{"compound": "Sr2ThSn2As4", "space_group": "P-3m1", "method": "r²SCAN+rVV10", "formation energy [eV per atom]": -1.08}
{"compound": "SnHfC₂", "space_group": "P4̄m2, #115", "method": "MS2", "remark": "doubtful: it includes the strain energy of another functional's geometry", "formation energy [eV per atom]": 0.31}
{"compound": "anatase-type SnO₂", "method": "BLYP", "formation energy [eV per atom]": -1.59, "observed": "SnO2 (tetragonal, P42/mnm): formation enthalpy = -580.7 kJ/mol (298 K)"}
{"compound": "CdBi₂PbO₆", "space_group": "R3, #146", "method": "vdW-DF3-opt2", "formation energy [eV per atom]": -1.21}
{"compound": "Be₄MgBN₂", "space_group": "R3̄m, #166", "method": "PBE", "formation energy [eV per atom]": -0.55}
{"compound": "RbHClF", "space_group": "Cm, #8", "method": "PBEsol", "formation energy [eV per atom]": -1.84}
{"compound": "Sn₆Mn₆Th", "space_group": "P6/mmm, #191", "method": "r²SCAN+rVV10", "formation energy [eV per atom]": -0.20}
{"compound": "CaCu2Al3", "space_group": "P6/mmm", "method": "r²SCAN+rVV10", "formation energy [eV per atom]": -0.35}
{"compound": "Cu₃Se₂", "space_group": "P4̄2₁m, #113", "method": "r²SCAN+rVV10", "formation energy [eV per atom]": -0.18, "observed": "formation enthalpy = -98.9 kJ/mol (powder, 298.15 K, calorimetry)"}
{"compound": "BiSiTe₃", "space_group": "R3̄, #148", "method": "r²SCAN+rVV10", "formation energy [eV per atom]": -0.22}
{"compound": "hexagonal SnTi₃", "method": "r2SCAN", "formation energy [eV per atom]": -0.32}
{"compound": "SnICl", "space_group": "Pmn2₁, #31", "method": "rev-vdW-DF2", "formation energy [eV per atom]": -0.84}
{"compound": "PbGaY", "space_group": "F4̄3m, #216", "method": "LDA", "formation energy [eV per atom]": -0.26}
{"compound": "IrRh₃", "space_group": "Pnnm, #58", "method": "PBE", "formation energy [eV per atom]": 0.00}
{"compound": "SnCuY", "space_group": "P6₃mc, #186", "method": "r2SCAN", "formation energy [eV per atom]": -0.67}
{"compound": "LaSrLiF₆", "space_group": "P3, #143", "method": "r²SCAN+rVV10", "formation energy [eV per atom]": -4.12}
{"compound": "Cd₂Rh", "space_group": "I4/mmm, #139", "method": "r2SCAN", "formation energy [eV per atom]": -0.13}
{"compound": "In₄Ir₄Sc", "space_group": "R3̄m, #166", "method": "r2SCAN", "formation energy [eV per atom]": -0.44}
{"compound": "MoGeSi", "space_group": "Fdd2", "method": "PBEsol", "formation energy [eV per atom]": -0.31}
{"compound": "AlRh₄Mn₂Ge", "space_group": "P4/mmm, #123", "method": "r2SCAN", "formation energy [eV per atom]": -0.75}
{"compound": "A15 V₃Sb", "method": "PW91", "formation energy [eV per atom]": -0.20}
{"compound": "Ti₂HfSb", "space_group": "P4₂/mmc, #131", "method": "r2SCAN", "formation energy [eV per atom]": -0.35}
{"compound": "FeNi₂LiO₆", "space_group": "R3, #146", "method": "r²SCAN+U", "formation energy [eV per atom]": -1.20}
{"compound": "Ni₇MgCa₂B₂", "space_group": "R3m, #160", "method": "r2SCAN", "formation energy [eV per atom]": -0.31}
{"compound": "Fe₂LaSrO₆", "space_group": "C2, #5", "method": "r2SCAN", "formation energy [eV per atom]": -2.53}
{"compound": "ZnMgBa₂S₄", "space_group": "Cm, #8", "method": "r²SCAN+rVV10", "formation energy [eV per atom]": -1.87}
{"compound": "CsThRu4As4", "space_group": "P4/mmm", "method": "PBE", "formation energy [eV per atom]": -0.52}
{"compound": "ScTl₂NaF₆", "space_group": "Fm3̄m, #225", "method": "r²SCAN0", "formation energy [eV per atom]": -3.19}
{"compound": "4Hb-TaS2", "space_group": "P63/mmc", "method": "r²SCAN+rVV10", "formation energy [eV per atom]": -1.20, "observed": "TaS2 (phase not stated): formation enthalpy = -84.6 kcal/mol (298 K)"}
{"compound": "MgCu₂Te₂", "space_group": "P3̄m1, #164", "method": "PBE", "formation energy [eV per atom]": -0.28}
{"compound": "IrRbGe", "space_group": "P4/nmm, #129", "method": "vdW-DF3-opt2", "formation energy [eV per atom]": -0.26}
{"compound": "BaPdGe2As", "space_group": "I4mm", "method": "r2SCAN", "formation energy [eV per atom]": -0.66}